Calculated properties

With r²SCAN, we obtain for UPu₂S₅ (space group Pnma) a density of 8.34 g/cm³.
With HSE06, we obtain for CdHg₃S₄ (space group Amm2) a density of 6.733 g/cm³ and a mean distance to the nearest neighbour of 2.562 Å.
Calculations on Ba₃InP₃ (space group Pnma) with r²SCAN yield a density of 4.62 g/cm³, an energy above competing phases of -32 meV/atom and a cohesive energy of 3.82 eV/atom.
With r²SCAN, we obtain for MgZr₆Bi (space group Amm2) a density of 7.01 g/cm³.
Calculations on Ti4Zr (space group I4/m) with r²SCAN yield a density of 5.078 g/cm³, a mean distance to the nearest neighbour of 2.863 Å, a lattice constant a of 6.643 Å, a lattice constant c of 4.189 Å and a mean distance from the Ti site to its 12 nearest neighbours of 2.963 Å.
Calculations on amorphous aluminum barium hafnium lanthanum oxynitride (Al₀.₅Ba₀.₂₄Hf₀.₁₈La₀.₀₈O₁.₀₃₃N₀.₂₉₁) with r2SCAN+rVV10 (remark: a learned potential made the glass) yield a density of 5.26 g/cm³.
Calculations on a-Te₀.₇₆Se₀.₁₈In₀.₀₆ with r2SCAN+rVV10 (remark: a learned potential made the glass) yield a density of 5.623 g/cm³, a Young's modulus of 20.724 GPa, a mean coordination of 2.463, a mean bond length of 2.787 Å and a formation energy of 0.028 eV/atom.
With PBEsol, we obtain for Cd₂HgZn₃Te₆ (space group P31m) a density of 6.182 g/cm³, a mean distance to the nearest neighbour of 2.680 Å, a lattice constant a of 7.663 Å, a lattice constant c of 7.327 Å, a mean distance from Cd to its 4 nearest neighbours of 2.780 Å and a mean distance from Hg to its 4 nearest neighbours of 2.790 Å.
Calculations on Ba₂Mg₃ZnSn₄ (space group P-4m2) with r²SCAN yield a density of 5.21 g/cm³.
With PBEsol, we obtain for LiMg₂La (space group Fm-3m) a density of 3.150 g/cm³, a mean distance to the nearest neighbour of 3.217 Å, a lattice constant a of 7.429 Å and a mean distance from the Li site to its 8 nearest neighbours of 3.217 Å.
With r²SCAN, we obtain for Hg₄TeSe₂S (space group I-42m) a density of 7.70 g/cm³, an energy above competing phases of 19 meV/atom, a cohesive energy of 1.73 eV/atom and a states at Fermi level of 0.01 per eV per atom.
Calculations on Ta₃NbB (space group Cmcm) with r2SCAN+rVV10 yield a density of 14.05 g/cm³, an energy above competing phases of 36 meV/atom, a cohesive energy of 7.96 eV/atom and a states at Fermi level of 0.78 per eV per atom.
With r²SCAN, we obtain for Mn₄Co₁₁Ge₅ (space group R-3m) a density of 8.87 g/cm³, an energy above competing phases of 3 meV/atom, a cohesive energy of 4.42 eV/atom and a states at Fermi level of 0.37 per eV per atom.
With r2SCAN+rVV10, we obtain for amorphous As27S39Se34 (remark: a learned potential made the glass) a density of 3.524 g/cm³, a Young's modulus of 13.353 GPa, a mean coordination of 2.277, a mean bond length of 2.307 Å and a formation energy of 0.002 eV/atom.
With PBEsol, we obtain for CaCo2Ge2 (space group I4/mmm) a density of 6.441 g/cm³, a mean distance to the nearest neighbour of 2.458 Å, a lattice constant a of 3.912 Å, a lattice constant c of 10.21 Å and a mean distance from the Ca site to its 22 nearest neighbours of 3.341 Å. Experimentally, it has a = 4, c = 10.33 Å.
With r2SCAN+rVV10, we obtain for a-Ti₀.₇₃Al₀.₂₇O₁.₈₇ (remark: a learned potential made the glass) a density of 3.783 g/cm³, a Young's modulus of 130.738 GPa, a mean coordination of the cations of 5.412, a mean bond length of 1.914 Å and a formation energy of -3.266 eV/atom.